Computed values

formula & space group & method & remark & formation energy from the elements [eV atom⁻¹] & expt. \\
\hline
NiTaH3 & Cmcm, #63 & DFT (r2SCAN) & - & -0.11 & - \\
AsTeI & P3m1 & optB86b-vdW & - & -0.12 & - \\
AlMgCa & Imma, #74 & DFT (PBEsol) & - & -0.20 & - \\
CoPrSi3 & I4mm, #107 & DFT (PBE) & - & -0.64 & - \\
dimagnesium titanate & Pnma, #62 & DFT (r2SCAN) & - & -3.10 & Mg2TiO4 (Fd-3m): formation enthalpy -2164 kJ/mol (298 K) \\
magnesium disulfate & P-1, #2 & DFT (r2SCAN) & - & -1.78 & - \\
monoclinic nitrogen(IV) oxide & - & r2SCAN+D4 & - & -0.21 & - \\
LaZn5 & P6/mmm & DFT (PBEsol) & - & -0.31 & formation enthalpy -188.4 kJ/mol (powder, 298 K, solution calorimetry in liquid tin) \\
Ni3LiB2 & Cccm, #66 & DFT (PBE) & - & -0.30 & - \\
Fe4Mn2Cs3As6 & Fmmm, #69 & DFT (r2SCAN) & - & -0.49 & - \\
CuNi2O3 & C2/m & r2SCAN+U & - & -1.07 & - \\
AuPdCa & Pnma, #62 & DFT (r2SCAN) & - & -0.69 & - \\
SrReO3 & Pnma & DFT (r2SCAN) & - & -2.31 & - \\
IrLi3O4 & P2/c, #13 & DFT (PBE) & - & -1.48 & - \\
VCaSbO6 & P3, #143 & DFT (r2SCAN) & - & -2.35 & - \\
ScLaGe & I4/mmm, #139 & DFT (r2SCAN) & - & -0.83 & - \\
TiSnS4 & I-4 & DFT (PBEsol) & - & -0.67 & - \\
Hf2TlS & P-6m2 & DFT (r2SCAN) & - & -0.80 & - \\
BiLuTe3 & P3m1, #156 & r2SCAN+D4 & - & -0.89 & - \\
PdNa2O2 & Immm, #71 & DFT (r2SCAN) & - & -1.24 & - \\
TiMo & Cmmm & DFT (r2SCAN) & doubtful: it includes the strain energy of another functional's geometry & -0.07 & - \\
TcZnCu2O6 & P1, #1 & DFT (r2SCAN) & - & -1.14 & - \\
CrF3 & R-3c & r2SCAN+rVV10 & - & -3.13 & formation enthalpy -277 kcal/mol (298 K) \\
RbO3Cl & R3m, #160 & MS2 & - & -0.67 & formation enthalpy -402.9 kJ/mol (298 K) \\